Simulation summary

ZnGaSbTe (R3m), temperature: 300 | Boltzmann equation in PET-MAD, on a structure that the potential relaxed and DFT didn't | relative coherence contribution to the lattice thermal conductivity at room temperature (BTE, machine-learned potential): 0.60 % | 4ph share of the total scattering rate of heat-carrying phonons at room temperature (phonon BTE with an ML potential): 13.2 % | MFP below which phonons contribute 50% of κ_lat at room temperature (ML potential, BTE): 199.2 nm | κph(300 K) along a from Boltzmann transport with a machine-learned force field: 18.35 W/(m·K) | lattice contribution to the thermal conductivity along b at room temperature (Boltzmann transport, ML interatomic potential): 18.35 W/(m·K) | c-axis κ_lat at room temperature from Boltzmann transport with a machine-learned force field: 18.94 W/(m·K)
scheelite-type CaMoO4 (I41/a), temperature: 300 | Boltzmann equation in PET-MAD, on a structure that the potential relaxed and DFT didn't | relative coherence contribution to the lattice thermal conductivity at room temperature (BTE, machine-learned potential): 11.40 % | 4ph share of the total scattering rate of heat-carrying phonons at room temperature (phonon BTE with an ML potential): 6.1 % | MFP below which phonons contribute 50% of κ_lat at room temperature (ML potential, BTE): 11.9 nm | κph(300 K) along a from Boltzmann transport with a machine-learned force field: 3.65 W/(m·K) | lattice contribution to the thermal conductivity along b at room temperature (Boltzmann transport, ML interatomic potential): 3.65 W/(m·K) | c-axis κ_lat at room temperature from Boltzmann transport with a machine-learned force field: 3.16 W/(m·K); vs lab value: thermal conductivity 3.95 W/(m K) (in the basal plane, 295 K, quoted from Flournoy and Brixner 1965), thermal conductivity 3.8 W/(m K) (tetragonal, along c, 300 K)
SrV₄O₉ (P4/n), temperature: 300 | Boltzmann equation in PET-OMat, on a structure that the potential relaxed and DFT didn't | relative coherence contribution to the lattice thermal conductivity at room temperature (BTE, machine-learned potential): 7.10 % | 4ph share of the total scattering rate of heat-carrying phonons at room temperature (phonon BTE with an ML potential): 7.2 % | MFP below which phonons contribute 50% of κ_lat at room temperature (ML potential, BTE): 29.4 nm | κph(300 K) along a from Boltzmann transport with a machine-learned force field: 5.84 W/(m·K) | lattice contribution to the thermal conductivity along b at room temperature (Boltzmann transport, ML interatomic potential): 5.84 W/(m·K) | c-axis κ_lat at room temperature from Boltzmann transport with a machine-learned force field: 2.82 W/(m·K)
CuGaTe₂ (I-42d), temperature: 300 | Boltzmann equation in PET-MAD, on a structure that the potential relaxed and DFT didn't | relative coherence contribution to the lattice thermal conductivity at room temperature (BTE, machine-learned potential): 1.13 % | 4ph share of the total scattering rate of heat-carrying phonons at room temperature (phonon BTE with an ML potential): 15.8 % | MFP below which phonons contribute 50% of κ_lat at room temperature (ML potential, BTE): 194.2 nm | κph(300 K) along a from Boltzmann transport with a machine-learned force field: 12.12 W/(m·K) | lattice contribution to the thermal conductivity along b at room temperature (Boltzmann transport, ML interatomic potential): 12.12 W/(m·K) | c-axis κ_lat at room temperature from Boltzmann transport with a machine-learned force field: 12.09 W/(m·K); vs lab value: thermal conductivity 6.7 W/(m K) (300 K, less the electrons' part, lattice part), thermal conductivity 8 W/(m K) (polycrystal, 295 K, laser flash with Dulong-Petit heat capacity)
MgSb₂O₆ (P4₂/mnm), temperature: 300 | Boltzmann equation in PET-MAD, on a structure that the potential relaxed and DFT didn't | relative coherence contribution to the lattice thermal conductivity at room temperature (BTE, machine-learned potential): 1.02 % | 4ph share of the total scattering rate of heat-carrying phonons at room temperature (phonon BTE with an ML potential): 3.1 % | MFP below which phonons contribute 50% of κ_lat at room temperature (ML potential, BTE): 93.9 nm | κph(300 K) along a from Boltzmann transport with a machine-learned force field: 26.07 W/(m·K) | lattice contribution to the thermal conductivity along b at room temperature (Boltzmann transport, ML interatomic potential): 26.07 W/(m·K) | c-axis κ_lat at room temperature from Boltzmann transport with a machine-learned force field: 29.80 W/(m·K)